First-principles data

DFT-PBEsol predicts that Cr (chromium) (Im-3m) (at p = 6 GPa) has an elastic constant C44 of 107.9 GPa, a Poisson's ratio (Hill) of 0.308, a longitudinal wave velocity of the polycrystalline aggregate of 7.883 km s⁻¹, a shear sound speed (polycrystalline) of 4.154 km s⁻¹ and a Debye temperature (elastic) of 623.8 K. Measurements on Cr (Im-3m) at ambient pressure find a C44 of 101 GPa (single crystal), a longitudinal speed of sound of 6608 m/s (293 K) and a transverse speed of sound of 4000 m/s, or 4 km/s (polycrystal). Measurements on Cr (bcc, Im-3m) at ambient pressure find a Poisson's ratio of 0.21 and a Debye temperature of 630 K. DFT-PBEsol predicts that the (100) surface of In4GaP5 (Imm2) (6.1 Å film) has a calculated smallest direct gap of 0.724 eV. In experiments on bulk Ga0.2In0.8P (alloy, F-43m), the band gap is 1.54 eV (single crystal, 300 K, direct, absorption). PET-MAD-S 1.6 (machine-learned potential) predicts that Ca2Sb (I4/mmm) has a Hill shear modulus of 28.49 GPa, a Young's modulus (Voigt–Reuss–Hill average) of 69.13 GPa, an elastic constant C11 of 70.54 GPa, an elastic constant C12 of 19.38 GPa, an elastic constant C13 of 21.00 GPa and an elastic constant C33 of 103.5 GPa. r²SCAN+D4 predicts that BCl3 (boron trichloride) (P63/m) has a calculated band gap of 5.04 eV. DFT-r2SCAN predicts that AgBi2VO6 (P21) has a G-modulus of 13.8 GPa and an elastic modulus (E) of 39 GPa. r²SCAN+rVV10 gives rock salt lanthanum monoselenide (Fm-3m) a volume per atom of 28.1 Å³/atom. Experiment gives LaSe (Fm-3m) a volume of 27.65 Å³/atom (diffraction). r²SCAN+rVV10 predicts that chalcopyrite cadmium silicon arsenide has a volume per atom of 23.7 Å³/atom. r²SCAN, of the electrons alone, at long wavelengths predicts that CuNbCl6 (R-3) has a real part of the refractive index of 2.927 and a Δn of 0.155. DFT-r2SCAN predicts that Rb3HgF5 (P4/mmm) has a ρ_calc of 4.68 g/cm³ and a cohesive energy Ec of 3.25 eV/atom. DFT-PBE gives Ta3W3B2P4 (Amm2) (no spin) a ρ_calc of 12.48 g/cm³, a cohesive energy Ec of 6.93 eV/atom and a density of states at the Fermi energy of 0.32 per eV per atom. DFT-PBEsol gives CdMgSSe (P3m1) a ρ_calc of 4.050 g/cm³, a mean nearest-neighbour (NN) spacing of 2.497 angstrom, a cell length a of 4.173 angstrom, a length of lattice vector c of 6.737 angstrom and an avg. NN distance at the Mg site (4 neighbors) of 2.526 angstrom. DFT-r2SCAN predicts that K3TlO3 (C2/m) has a mass loss as O2 in the first decomposition step of 2.2 %. DFT-r2SCAN predicts that Ca2HfTiO6 (P21/c) has a ΔHf of -3.54 eV/atom. DFT-PBEsol predicts that TiAg (P-3m1) has an e-ph resistivity at 300 K (I ∥ ab) of 81.87 micro-ohm cm, a c-axis electron-phonon resistivity at 300 K of 83.34 micro-ohm cm, an electron-phonon interaction constant lambda of 0.777 and an electron mean free path (EMFP) at 300 K of 2.241 nm. r²SCAN+rVV10 gives Na16In2S7 (I4/mmm) a calculated band gap of 0.00 eV. DFT-HSE06 predicts that BiCl3 (bismuth chloride) (R-3) has a calculated Eg^dir of 4.16 eV. r²SCAN+U+rVV10 predicts that Rb2CuMnCl6 (C2) has a ρ_calc of 3.37 g/cm³ and an energy relative to competing phases of 7 meV per atom. r²SCAN+rVV10 predicts that NaReO3 (Pm-3m) has a ρ_calc of 7.58 g/cm³, an energy relative to competing phases of 2 meV per atom, a cohesive energy Ec of 5.42 eV/atom and a density of states at the Fermi energy of 0.29 per eV per atom. DFT-PBEsol gives Cu (copper) (at p = 4 GPa) a DOS near EF (about ±0.2 eV) of 0.294 states/eV per atom, an average band velocity magnitude at EF of 10.94 10⁵ m/s, a ħω_p (directional average) of 9.175 eV and a product of resistivity and electron mean free path, averaged over directions of 6.424 10⁻¹⁶ Ω m². When Cu (Fm-3m) at ambient pressure is measured, the plasma energy is 8.4 eV (300 K, infrared Drude fit). LAK gives Ge2Si (I41/amd) (+3% biaxial strain in the (001) plane, other dimensions held) a calculated band gap of 0.76 eV. r²SCAN+U+rVV10 predicts that CoThI6 (C2) has a largest atomic magnetic moment of 2.64 μB, a magnetization of 0.00 T and a FM stabilisation energy against the most favourable competing order of -1 meV per magnetic atom. DFT-r2SCAN predicts that EuFe2Ge2 (I4/mmm) has a largest atomic magnetic moment of 6.69 μB, a magnetization of 0.17 T, a Fermi-level spin polarization magnitude of 50 % and a FM stabilisation energy against the most favourable competing order of -4.5 meV per magnetic atom. r²SCAN+rVV10 gives HgBeCrF4 (P42/mmc) a largest atomic magnetic moment of 2.81 μB, a magnetization of 0.00 T and a FM stabilisation energy against the most favourable competing order of -241 meV per magnetic atom. DFT-PBEsol gives HgZn2S2Te (P3m1) a ρ_calc of 5.992 g/cm³, a mean nearest-neighbour (NN) spacing of 2.428 angstrom, a cell length a of 4.085 angstrom, a length of lattice vector c of 10.03 angstrom and an avg. NN distance at the Hg site (4 neighbors) of 2.537 angstrom.